Q: What does r2SCAN+rVV10 give for triclinic C<sub>16</sub>H<sub>12</sub>Ag<sub>2</sub>N<sub>8</sub> in P-1 (remark: without LO-TO splitting)?
A: The highest phonon wavenumber at q = 0 (without LO–TO splitting) is 3119 cm-1.

Task: estimate the r²SCAN result for orthorhombic Pd<sub>2</sub>Ta in Immm (+2.4% biaxial strain in the (001) plane) (remark: without LO-TO splitting).
Answer: highest phonon wavenumber at q = 0 (without LO–TO splitting) 206 cm-1

Q: What does PBEsol give for monoclinic Mg<sub>2</sub>BaSi<sub>2</sub>O<sub>7</sub> in C2/c (+4.5% biaxial strain in the (001) plane) (remark: without LO-TO splitting)?
A: The highest phonon wavenumber at q = 0 (without LO–TO splitting) is 1022 cm-1.

Q: What does PET-OMat-S (machine-learned potential) give for MnGeN2 in P63/mmc (remark: without LO-TO splitting)?
A: The highest phonon wavenumber at q = 0 (without LO–TO splitting) is 652 cm-1.

Task: estimate the r²SCAN result for β-RuP<sub>4</sub> in P-1 (remark: without LO-TO splitting).
Answer: highest phonon wavenumber at q = 0 (without LO–TO splitting) 529 cm-1

Task: estimate the r2SCAN+rVV10 result for trigonal WCl<sub>6</sub> in P-3m1 (remark: without LO-TO splitting).
Answer: highest phonon wavenumber at q = 0 (without LO–TO splitting) 410 cm-1
Experiment gives WCl6 (R-3) a highest zone-centre phonon of 409 cm⁻¹ (powder, 295 K, FT-Raman).

Q: What does Stillinger-Weber (force field) give for monoclinic Zn<sub>2</sub>Cd<sub>3</sub>STe<sub>4</sub> in Cm (-3.6% biaxial strain in the (010) plane, other dimensions held) (remark: without LO-TO splitting)?
A: The highest phonon wavenumber at q = 0 (without LO–TO splitting) is 424 cm-1.

Q: What does r²SCAN give for orthorhombic CdSbS<sub>2</sub>Cl in Pnma (remark: without LO-TO splitting)?
A: The highest phonon wavenumber at q = 0 (without LO–TO splitting) is 334 cm-1.

Task: estimate the PBEsol result for CsCl-type RhTi (remark: without LO-TO splitting).
Answer: highest phonon wavenumber at q = 0 (without LO–TO splitting) 193 cm-1

Task: estimate the r²SCAN result for rhombohedral ScY<sub>3</sub>O<sub>6</sub> in R-3 (+2% uniaxial strain along [11-20]) (remark: without LO-TO splitting).
Answer: highest phonon wavenumber at q = 0 (without LO–TO splitting) 626 cm-1

Task: estimate the MACE-MPA-0 (machine-learned potential) result for α-Ta<sub>2</sub>C in P-3m1 (+1.6% biaxial strain in the (11-20) plane) (remark: without LO-TO splitting).
Answer: highest phonon wavenumber at q = 0 (without LO–TO splitting) 558 cm-1

Task: estimate the r²SCAN result for triclinic W<sub>2</sub>Ag<sub>2</sub>O<sub>7</sub> in P-1 (remark: without LO-TO splitting).
Answer: highest phonon wavenumber at q = 0 (without LO–TO splitting) 981 cm-1